Simulation summary

We ran MS1 on CaIrRuSi$_{2}$ (space group I$\bar{4}$m2, no. 119) and found that its volume is 16.7 Å³ per atom.

We ran r²SCAN on K$_{2}$PO$_{3}$F (dipotassium fluorophosphate) (space group Pnma, no. 62) and found that its volume is 16.1 Å³ per atom. As measured, K2PO3F (Pnma) has a volume of 16.29 Å³/atom (diffraction).

We ran r²SCAN on CeCoGa (space group C2/m) and found that its volume is 18.1 Å³ per atom.

When antiperovskite Mg$_{3}$NSb ((001) plane strained biaxially by -1.6%) is calculated with vdW-DF-cx, the volume is 16.6 Å³ per atom.

We ran r²SCAN+rVV10 on Ca3BiP (space group P21/m) and found that its volume is 31.6 Å³ per atom.

We ran PBEsol on ScAgSSe (space group Cm) and found that its volume is 19.8 Å³ per atom.

When CeHBrCl (space group P-6m2) is calculated with r²SCAN+rVV10, the volume is 23.2 Å³ per atom.

When FrScSe2 (space group R-3m) is calculated with r²SCAN, the volume is 30.1 Å³ per atom.

When Er$_{7}$PtS$_{5}$ (space group Cmcm, no. 63) is calculated with r²SCAN, the volume is 21.5 Å³ per atom.

When Ru$_{6}$SnZr$_{5}$ (space group Immm, no. 71) is calculated with r²SCAN, the volume is 17.1 Å³ per atom.

When CuLa$_{2}$MnO$_{6}$ (space group C2/m, no. 12) is calculated with r²SCAN+U, the volume is 11.8 Å³ per atom.

We ran vdW-DF3-opt2 on B$_{2}$NP (space group Amm2, no. 38) and found that its volume is 12.2 Å³ per atom.